DFT results

[OFR2] η-AuSn4 (space group No. 68): formation energy per atom = -0.04 eV/atom; vs measured: AuSn4 (η, Aea2): formation enthalpy -38.7 kJ/mol (273 K)
[HSE06] NiCu3 (space group Pm-3m): formation energy per atom = 0.07 eV/atom
[AM05] Cr7Pb (space group No. 139) (remark: doubtful: it includes the strain energy of another functional's geometry): formation energy per atom = 0.35 eV/atom
[PET-MAD-S 1.6 (machine-learned potential)] CdSn3TeSe3 (space group No. 38): formation energy per atom = -0.42 eV/atom
[r²SCAN] CaMnAsH (space group No. 129) (remark: doubtful): formation energy per atom = -0.75 eV/atom
[r²SCAN] Zr3VFe8 (space group No. 160): formation energy per atom = -0.14 eV/atom
[GGA-PBEsol] pyrite platinum pernitride: formation energy per atom = 0.24 eV/atom
[r²SCAN] TaIrSi (space group No. 62): formation energy per atom = -0.88 eV/atom
[r²SCAN] Ti2O(PO4)2 (space group No. 2): formation energy per atom = -2.81 eV/atom
[r²SCAN] Na2VOF5 (space group No. 1): formation energy per atom = -2.96 eV/atom
[r²SCAN] Zr3PdCu2Al3 (space group No. 189): formation energy per atom = -0.61 eV/atom
[r²SCAN] BaMg5Pd2 (space group No. 71): formation energy per atom = -0.41 eV/atom
[r2SCAN-L] cubic Laves phase SmRh2: formation energy per atom = -0.71 eV/atom; vs measured: formation enthalpy -197 kJ/mol (by direct synthesis calorimetry)
[r²SCAN] Gd2Ti2O7 (gadolinium titanate) (space group No. 36): formation energy per atom = -3.56 eV/atom; vs measured: Gd2Ti2O7 (Fd-3m): formation enthalpy -3823 kJ/mol (high-temperature oxide melt solution calorimetry)
[r²SCAN] MoRh2Pt (space group No. 40): formation energy per atom = -0.26 eV/atom
[r2SCAN+rVV10] BaUTe4 (space group No. 12): formation energy per atom = -1.25 eV/atom
[r²SCAN] Tb12Re5C15 (space group P-62m): formation energy per atom = -0.52 eV/atom
[GGA-PBEsol] SrH4O2BrCl (space group Cm): formation energy per atom = -1.54 eV/atom
[r²SCAN] CdZn3Se2Te2 (space group No. 160): formation energy per atom = -0.63 eV/atom
[AM05] Cs2AuRhCl6 (space group No. 225) (remark: doubtful: it includes the strain energy of another functional's geometry): formation energy per atom = -1.00 eV/atom
[r²SCAN] Pb2Hg2STe3 (space group No. 12): formation energy per atom = -0.24 eV/atom
[r²SCAN] ZrPd2Cd (space group No. 225): formation energy per atom = -0.62 eV/atom
[r²SCAN] PtTe (space group R-3m): formation energy per atom = -0.38 eV/atom
[r²SCAN] Y2CoVN4 (space group No. 7): formation energy per atom = -1.13 eV/atom